First-principles data

HSE predicts that CsAgCl2 in Cmcm has an electronic permittivity of 3.08, a refractive index of 1.75, a birefringence of 0.022, a reflectance below the gap of 0.075 and an electronic polarisability of 11.3 Å³ per formula unit.
r2SCAN+rVV10 gives a NbRu (110)/WSe$_{2}$ (0001) junction (remark: this method failed a lab check: work of separation) a work of separation of 1.14 J/m².
r²SCAN predicts that a chemically disordered alloy of Fe$_{0.75}$Ga$_{0.25}$N in F$\bar{4}$3m has a mean nearest neighbour distances (Ga–N) of 1.94 Å and a mean nearest neighbour distances (Fe–N) of 1.94 Å.
HSE gives a substitutional La impurity at the Ca site (LaCa) in orthorhombic perovskite potassium calcium fluoride a transition level above valence band (+1/0) of 8.27 eV, a transition level below conduction band (+1/0) of 0.69 eV, a transition level above valence band (0/-1) of 8.86 eV and a transition level below conduction band (0/-1) of 0.11 eV.
r2SCAN+rVV10 gives triclinic C$_{21}$H$_{14}$O$_{5}$ in P$\bar{1}$ a volume of 9.0 Å³/atom.
r²SCAN gives a neutral Se vacancy in TlAgCd2Se4 in I-42m a change of the net moment by a vacancy of 0.00 μB.
r2SCAN+U gives triclinic Na$_{4}$Fe$_{3}$AlO$_{8}$ in P1 a magnetic moment of 0.00 μB/atom.
LDA gives orthorhombic Ag$_{3}$Si in Cmmm a volume of 15.7 Å³/atom.
r2SCAN+U+rVV10 predicts that monoclinic Ni$_{2}$V$_{4}$O$_{9}$ in C2/c has a largest atomic moment of 1.65 μB, a magnetisation of 0.00 T and a lead of parallel spins over the best other order of -27 meV per magnetic atom.
r²SCAN gives orthorhombic MgPdPtAu in Pmmm a bulk modulus of 158 GPa.
HSE06+D3 predicts that orthorhombic SeOH$_{2}$ in Pca2$_{1}$ (under 1.5 GPa) has a calculated smallest direct gap of 3.407 eV and a hole mass (harmonic mean over directions) of 2.470 m_e.
Experimentally, unstrained PbO (P4/nmm) has a smallest direct gap of 2.84 eV (300 K, optical absorption). HSE gives beta-lead(II) oxide in Pbcm (biaxial ε$_{∥}$ = +1.2%, (100) plane) a calculated smallest direct gap of 3.249 eV.
a model fitted to full electron-phonon transport (PBEsol, on bands fitted to HSE06's) predicts that Cd2ZnSe2S in Cmc21 has a best power factor with electrons, as a mean over directions, by a model fitted to full matrix elements of 4.9 μW/(cm K²).
r2SCAN+D3(BJ) predicts that Se in R-3m (remark: doubtful) has a lattice constant a of 3.419 Å.
r2SCAN+U gives tetragonal KCeTiO$_{4}$ in P4/nmm a nearest neighbours (Ti–O) of 1.75 Å, a nearest neighbours (Ce–O) of 2.32 Å and a nearest neighbours (K–O) of 2.72 Å.
r2SCAN+U predicts that orthorhombic TaWO$_{4}$ in Cmmm (remark: Two compounds that might be among its lowest competing phases, W8O21 (from the Materials Project, space group Pbam, with 116 atoms in its primitive cell) and W25O73 (from the Materials Project, space group P2/c, with 196 atoms in its primitive cell), went uncalculated, so the energy above the hull may be too low) has an energy above hull of 76 meV/atom.